With GGA-PBEsol, we obtain for Zr2Zn3Al3 in Pmmm a softest optical mode frequency at q = 0 (negative if unstable) of 117.7 cm-1.
With r²SCAN, we obtain for LaFeSi in P4/nmm (-3% biaxial strain in the (100) plane) a lattice parameter c of 7.019 Å, a ρ of 6.425 g/cm^3, a mean nearest-neighbour distance of 2.494 Å, a minimum first-shell distance around Si of 2.276 Å, a largest Si–ligand distance in the first coordination shell of 2.326 Å and a strain along the (100) plane normal of 1.571 %. In experiments on unstrained LaFeSi (tetragonal layered 111-type, P4/nmm), a = 4.11, c = 7.16 Å (powder X-ray diffraction).
With r2SCAN+rVV10 with HSE06 band edges, we obtain for a vacant cadmium site (Va_Cd) in MgHgCd₂Se₄ in I4̄2m (remark: further charges may be stable) a zero-phonon line energy E_ZPL for capture of an electron by the defect with charge -1 of 0.69 eV, a d_FC (electron capture, initial charge state -1) of 0.56 eV, a mean phonon energy ħω for electron capture at q = -1 of 15 meV, a HR factor S, lower limit (e⁻ capture, charge state -1) of 37.2 and a classical barrier height E_b for radiationless electron capture at defect charge -1 of 0.01 eV.
Calculations on Co3Ni in Pmmn with r²SCAN yield a volume per atom of 11 Å3/atom.
With r²SCAN, we obtain for ScZr₆Fe₂ in C2/m an average Bader volume of Sc of 13.3 Å³, an average Bader volume of Zr of 20.7 Å³ and an average Bader volume of Fe of 22.9 Å³.
Calculations on Fr3LaCl6 in P42/m with r2SCAN+rVV10 yield an E_form of -2.5 eV per atom.
With r²SCAN, we obtain for Zn₅Ga₂Al₄ in C2/m a modulus of elasticity in shear of 21.0 GPa, a Young's modulus of elasticity of 57.0 GPa, a Poisson's ratio ν of 0.36, a ρ of 5.14 g/cm^3, a bulk modulus of elasticity of 58.9 GPa and a universal anisotropic index of 1.2.
Calculations on LaHfGe in P4/nmm with optB86b-vdW yield an average DOS within approximately ±0.2 eV of the Fermi level of 1.276 states/eV per atom.
Calculations on PbI2 on PtSeS with r2SCAN+rVV10 with HSE06 band edges (remark: this method failed a lab check: barrier for holes) yield a valence band offset ΔE_v (positive if lower in the top layer) of 0.0984 eV.
Calculations on CaPtAs in P6̄m2 with r²SCAN yield a Fermi-level DOS projected onto Ca 3d orbitals (per eV per Ca atom) of 0.25, a Fermi-level DOS projected onto Pt 5d orbitals (per eV per Pt atom) of 0.50, a Fermi-level DOS projected onto As 4s orbitals (per eV per As atom) of 0.028 and a Fermi-level DOS projected onto As 4p orbitals (per eV per As atom) of 0.69.
Calculations on Ta₄VCN₄ in P3m1 with rSCAN (remark: doubtful: it includes the strain energy of another functional's geometry) yield an E_form of -1.1 eV per atom.
With r²SCAN, we obtain for a (110)-oriented surface of LiBa₃Ru₂O₉ in Cmcm (outermost layer Li₁.₅Ba (out of Li₂Ba₂), subsurface O, from the bulk band edges) a surface ionisation energy of 3.7 eV.